At the DFT-r2SCAN level, MgSO4 (Cmcm) shows a heat capacity at constant volume (50 K) of 9.6 J/(mol K), a heat capacity at constant volume (100 K) of 34.8 J/(mol K), a heat capacity at constant volume (200 K) of 71.4 J/(mol K), a heat capacity at constant volume (298 K) of 94.2 J/(mol K), a heat capacity at constant volume (600 K) of 127.2 J/(mol K) and a heat capacity at constant volume (1000 K) of 140.4 J/(mol K). As measured, MgSO4 (phase not stated) has a heat capacity of 96.5 J/(mol K) (298 K).
At the DFT-r2SCAN level, NiAl with Bi on 1 of 10 Al sites (remark: it fails the test of stability) shows an excess volume relative to the pure elements of -13.27 %, a formation enthalpy of -0.4954 eV/atom and a decomposition energy (compound minus competing phases) of 0.1237 eV/atom.
According to r²SCAN+rVV10, BiSb3Te6 (R3m, no. 160) has a heat capacity at constant volume (50 K) of 151 J/(mol K), a heat capacity at constant volume (100 K) of 216 J/(mol K), a heat capacity at constant volume (200 K) of 240 J/(mol K), a heat capacity at constant volume (298 K) of 245 J/(mol K), a heat capacity at constant volume (600 K) of 248 J/(mol K) and a heat capacity at constant volume (1000 K) of 249 J/(mol K).
According to DFT-r2SCAN, AlFe2Y2 (Immm, no. 71) has a ΔE_hull of 109 meV per atom, an E_coh of 4.33 eV/atom, a Fermi-level density of states of 0.68 per eV per atom, a γ_bare of 8.05 mJ/(mol K²) and a crystallographic density Dx of 5.24 g/cc.
According to DFT-r2SCAN, Ni8Ge2B3 (Pmmn, no. 59) has a ΔE_hull of 0.0 meV per atom, an E_coh of 5.19 eV/atom, a Fermi-level density of states of 0.24 per eV per atom, a γ_bare of 7.3 mJ/(mol K²) and a crystallographic density Dx of 8.40 g/cc.
At the DFT-r2SCAN level, MgAg7 (Fm-3m) shows a ΔE_hull of 14 meV per atom, an E_coh of 2.78 eV/atom, a Fermi-level density of states of 0.30 per eV per atom, a γ_bare of 5.68 mJ/(mol K²) and a crystallographic density Dx of 9.31 g/cc.
According to DFT-r2SCAN, AlPtPr (Pnma, no. 62) has a heat capacity at constant volume (50 K) of 30.3 J/(mol K), a heat capacity at constant volume (100 K) of 52.5 J/(mol K), a heat capacity at constant volume (200 K) of 67.2 J/(mol K), a heat capacity at constant volume (298 K) of 71.1 J/(mol K), a heat capacity at constant volume (600 K) of 73.8 J/(mol K) and a heat capacity at constant volume (1000 K) of 74.4 J/(mol K).
At the PBEsol+DMFT level, orthorhombic LaTiO3 (Pnma) (-1.6% uniaxial strain along [001]) shows a γ of 12.125 mJ/(mol K²).
According to DFT-r2SCAN, Zn4CuNi2 (I4/mmm, no. 139) has a ΔE_hull of 55 meV per atom, an E_coh of 2.87 eV/atom, a Fermi-level density of states of 0.35 per eV per atom, a γ_bare of 5.74 mJ/(mol K²) and a crystallographic density Dx of 8.00 g/cc.
According to DFT-r2SCAN, MgGeB2O6 (R-3, no. 148) has a S_vib at 50 K of 2 J/(mol K), a S_vib at 100 K of 15 J/(mol K), a S_vib at 200 K of 62 J/(mol K), a S_vib at 298 K of 112 J/(mol K), a S_vib at 600 K of 238 J/(mol K) and a S_vib at 1000 K of 351 J/(mol K).
At the PBEsol+DMFT level, Pt5NiTi (P4/mmm, no. 123) shows a γ of 33.908 mJ/(mol K²).
According to DFT-r2SCAN, Ga2ZnSc3 (P4/mmm, no. 123) has a ΔE_hull of 32 meV per atom, an E_coh of 3.78 eV/atom, a Fermi-level density of states of 0.49 per eV per atom, a γ_bare of 6.90 mJ/(mol K²) and a crystallographic density Dx of 5.07 g/cc.
At the r²SCAN+U level, LaNiO3 (I4/mcm) shows a ΔE_hull of 0.0 meV per atom, a Fermi-level density of states of 0.12 per eV per atom, a γ_bare of 1.40 mJ/(mol K²) and a crystallographic density Dx of 7.19 g/cc. As measured, LaNiO3 (R-3c) has a Sommerfeld coefficient of 11.7 mJ/(mol K²) (on a single crystal). As measured, LaNiO3 (rhombohedral, R-3c) has a density of 7.219 g/cm³.
At the r²SCAN+rVV10 level, melt-quenched amorphous Hf0.7Lu0.3O0.74N0.74 (remark: a learned potential made the glass) shows a S_vib(300 K) of 2.67 k_B per atom and a zero point energy EZP of 64.1 meV per atom.
According to DFT-r2SCAN, AlCrMg14 (P-6m2, no. 187) has a ΔE_hull of 69 meV per atom, an E_coh of 1.90 eV/atom, a Fermi-level density of states of 0.38 per eV per atom, a γ_bare of 14.4 mJ/(mol K²) and a crystallographic density Dx of 2.02 g/cc.
At the r²SCAN+U level, MoO2Te (P-1, no. 2) shows a S_vib at 50 K of 10.0 J/(mol K), a S_vib at 100 K of 30.8 J/(mol K), a S_vib at 200 K of 69.6 J/(mol K), a S_vib at 298 K of 100.4 J/(mol K), a S_vib at 600 K of 163.6 J/(mol K) and a S_vib at 1000 K of 213.2 J/(mol K).
At the DFT-r2SCAN level, Sc2ZnSe (Cmcm) shows a ΔE_hull of 18 meV per atom, an E_coh of 4.12 eV/atom, a Fermi-level density of states of 0.64 per eV per atom, a γ_bare of 6.04 mJ/(mol K²) and a crystallographic density Dx of 4.90 g/cc.
At the r²SCAN, harmonic, at constant volume level, Fe3InGe2 (P6/mmm) shows a Cv (r2SCAN, harmonic, T = 298 K) of 139.2 J/(mol K).
At the r²SCAN+rVV10 level, melt-quenched amorphous 66.7In2O3-20ZrO2-13.3HfO2 (mol%) (remark: a learned potential made the glass) shows a S_vib(300 K) of 2.65 k_B per atom and a zero point energy EZP of 61.1 meV per atom.
According to DFT-r2SCAN, PdIr2Rh (R-3m, no. 166) has a ΔE_hull of 67 meV per atom, an E_coh of 5.90 eV/atom, a Fermi-level density of states of 1.24 per eV per atom, a γ_bare of 11.68 mJ/(mol K²), a crystallographic density Dx of 17.34 g/cc and a ΔEf with SOC of 0.032 eV/atom.
At the r²SCAN+rVV10 level, CrNbS5 (P21/m) shows a S_vib at 50 K of 10.5 J/(mol K), a S_vib at 100 K of 42.0 J/(mol K), a S_vib at 200 K of 113.4 J/(mol K), a S_vib at 298 K of 170.8 J/(mol K), a S_vib at 600 K of 284.2 J/(mol K) and a S_vib at 1000 K of 371.0 J/(mol K).
At the r²SCAN, harmonic, at constant volume level, Al2ScCON (P63mc, no. 186) shows a Cv (r2SCAN, harmonic, T = 298 K) of 100.2 J/(mol K).
According to DFT-r2SCAN, Pt12NiFe6 (R-3, no. 148) has a ΔE_hull of 55 meV per atom, an E_coh of 5.56 eV/atom, a Fermi-level density of states of 0.78 per eV per atom, a γ_bare of 34.8 mJ/(mol K²), a crystallographic density Dx of 16.69 g/cc and a ΔEf with SOC of -0.240 eV/atom.
According to DFT-r2SCAN, Pd5Zn3 (Cmmm) has a ΔE_hull of 17 meV per atom, an E_coh of 3.61 eV/atom, a Fermi-level density of states of 0.28 per eV per atom, a γ_bare of 5.36 mJ/(mol K²) and a crystallographic density Dx of 10.6 g/cc.